crystal, symmetry, case, measured, method, result
tetragonal Ni5 Sb1 Zr1, No. 123, -, -, r2SCAN, "resistivity × MFP, worst axis 45.8 ×10⁻¹⁶ Ω m²"
monoclinic Pt2 Se5 Te1 Ti1, No. 8, -, -, rVV10, compression modulus 37 GPa
monoclinic S3 Se1 Sn1 Ti1, No. 6, at 2 GPa, -, HSEsol, "near-Fermi-level density of states (DOS, window half-width ≈ 0.2 eV) 0.122 states/eV per atom"
NdN, Fm-3m, -, a = 5.151 Å (diffraction), RPBE, unit-cell edge length a 5.203 angstrom
monoclinic Au3 Mn2 Pd2, No. 12, -, -, r2SCAN, d ln μ/d ln V of the magnetic moment μ 0.32; hydrostatic bulk modulus 144 GPa
Zr4Pt2In5, P2/m, -, -, r2SCAN, CIE 1976 lightness 79; CIE 1976 a* coordinate 0.00; color parameter b* 2; chroma (C*ab) 2
Sc3In2GaN6, P3m1, -, -, PBEsol, average electron effective mass 0.21 m0
Sr7Sn(BO3)6, R-3, -, -, the RPA on formation and cohesion (on r2SCAN's orbitals), E_coh (RPA) 5.87 eV/atom
tetragonal Al1 Cu2 Y3, No. 123, "neutral aluminum-site vacancy (V_Al), 24-atom cell", -, PBEsol, "near-Fermi-level density of states (DOS, window half-width ≈ 0.4 eV) 0.823 states/eV per atom"
(001)-oriented tetragonal Al2 Hf1 Nb1 surface, No. 139, -, -, r2SCAN, E_surf 2.34 J m-2
tetragonal NbO₂(100)/tetragonal Ba₂ZrO₄(110) stack, -, -, -, r2SCAN+rVV10, interfacial work of separation 1.51 J m-2; shortest distance across the interface 1.92 angstrom; interface dipole potential 0.78 eV
monoclinic Ir2 La4 Ni1, No. 12, -, -, r2SCAN, bare intraband plasma frequency ħω_p 3.24 eV; minimum Drude plasma frequency over polarization directions 2.97 eV; first (lowest) plasmon energy 10.93 eV; localized surface plasmon resonance quality factor −ε1/ε2 at 633 nm 0.02; total solar absorptance of an opaque surface 47 %; visible light transmittance of a 10 nm film 33 %
orthorhombic Ca1 Ge3 La1, No. 63, -, -, r2SCAN, absorptive part of the interband relative permittivity at 0.5 eV 49; absorptive part of the interband relative permittivity at 0.75 eV 31; absorptive part of the interband relative permittivity at 1 eV 28; absorptive part of the interband relative permittivity at 1.25 eV 24; absorptive part of the interband relative permittivity at 1.5 eV 23; absorptive part of the interband relative permittivity at 2 eV 13
monoclinic Au2 Ni4 Sn7, No. 12, -, -, r2SCAN, absorptive part of the interband relative permittivity at 3 eV 16; absorptive part of the interband relative permittivity at 5 eV 7.0
rhombohedral Ca2 Si2 Sr1 Zn2, No. 166, -, -, r2SCAN+rVV10, density of states at the Fermi energy 0.29 per eV per atom
tetragonal As1 Nb2, No. 139, -, -, MS-B86bl, "near-Fermi-level density of states (DOS, window half-width ≈ 0.2 eV) 0.673 states/eV per atom"